Q: What does DFT-r2SCAN give for Sr₂RhZn₄Ga₃ (P4̄m2)?
A: The energy above hull is 88 meV/atom, the cohesive energy is 2.73 eV/atom, the states at Fermi level is 0.38 per eV per atom, the unenhanced Sommerfeld coefficient is 8.9 mJ/(mol K²) and the density is 6.31 g/cm³.

Task: estimate the DFT-r2SCAN result for Y₅ScIn₄ (P4/mmm).
Answer: energy above hull 92 meV/atom, cohesive energy 3.91 eV/atom, states at Fermi level 0.50 per eV per atom, unenhanced Sommerfeld coefficient 11.8 mJ/(mol K²) and density 5.82 g/cm³

Q: What does r²SCAN+rVV10 give for SrZnSb₂ (Pnma)?
A: The energy above hull is 0.0 meV/atom, the cohesive energy is 3.00 eV/atom, the states at Fermi level is 0.05 per eV per atom, the unenhanced Sommerfeld coefficient is 0.44 mJ/(mol K²), the density is 5.97 g/cm³ and the formation energy with spin-orbit coupling is -0.690 eV/atom.

Q: What does r²SCAN+U give for Cu₂CrF₆ (Pnnm)?
A: The energy above hull is 75 meV/atom, the states at Fermi level is 0.42 per eV per atom, the unenhanced Sommerfeld coefficient is 8.91 mJ/(mol K²) and the density is 4.28 g/cm³.

Q: What does DFT-r2SCAN give for Fe₆Ni₅Pd (Cmmm)?
A: The energy above hull is 15 meV/atom, the cohesive energy is 4.71 eV/atom, the states at Fermi level is 0.60 per eV per atom, the unenhanced Sommerfeld coefficient is 17.0 mJ/(mol K²) and the density is 8.78 g/cm³.

Task: estimate the DFT-r2SCAN result for MnGaAl (P42/mmc).
Answer: energy above hull 61 meV/atom, cohesive energy 3.39 eV/atom, states at Fermi level 0.53 per eV per atom, unenhanced Sommerfeld coefficient 3.75 mJ/(mol K²) and density 5.15 g/cm³

Q: What does DFT-r2SCAN give for Sr2Mg3ZnGe4 (P-4m2)?
A: The energy above hull is 73 meV/atom, the cohesive energy is 3.01 eV/atom, the states at Fermi level is 0.19 per eV per atom, the unenhanced Sommerfeld coefficient is 4.5 mJ/(mol K²) and the density is 4.45 g/cm³.

Q: What does DFT-r2SCAN give for BaMgCuSn2 (I-4m2)?
A: The energy above hull is 68 meV/atom, the cohesive energy is 3.26 eV/atom, the states at Fermi level is 0.27 per eV per atom, the unenhanced Sommerfeld coefficient is 3.20 mJ/(mol K²), the density is 5.80 g/cm³ and the formation energy with spin-orbit coupling is -0.431 eV/atom.

Q: What does DFT-r2SCAN give for trimolybdenum phosphide (Mo₃P) (I4̄2m)?
A: The energy above hull is 0.0 meV/atom, the cohesive energy is 5.43 eV/atom, the states at Fermi level is 0.70 per eV per atom, the unenhanced Sommerfeld coefficient is 6.64 mJ/(mol K²) and the density is 9.16 g/cm³.
Experimentally, it has a Sommerfeld coefficient of 10.32 mJ/(mol K²) (by heat capacity, on a polycrystal) and a density of 9.14 g/cm³ (tetragonal).

Task: estimate the DFT-r2SCAN result for SrNiAlSi₂ (I4̄m2).
Answer: energy above hull 64 meV/atom, cohesive energy 4.35 eV/atom, states at Fermi level 0.28 per eV per atom, unenhanced Sommerfeld coefficient 3.25 mJ/(mol K²) and density 4.33 g/cm³

Task: estimate the DFT-r2SCAN result for Mg₃RhAu₂Ga₃ (P6̄2m).
Answer: energy above hull 8 meV/atom, cohesive energy 3.41 eV/atom, states at Fermi level 0.33 per eV per atom, unenhanced Sommerfeld coefficient 6.93 mJ/(mol K²), density 8.52 g/cm³ and formation energy with spin-orbit coupling -0.541 eV/atom

Task: estimate the DFT-r2SCAN result for La₂PtCuZn₄ (Amm2).
Answer: energy above hull 34 meV/atom, cohesive energy 3.46 eV/atom, states at Fermi level 0.41 per eV per atom, unenhanced Sommerfeld coefficient 7.76 mJ/(mol K²), density 8.50 g/cm³ and formation energy with spin-orbit coupling -0.537 eV/atom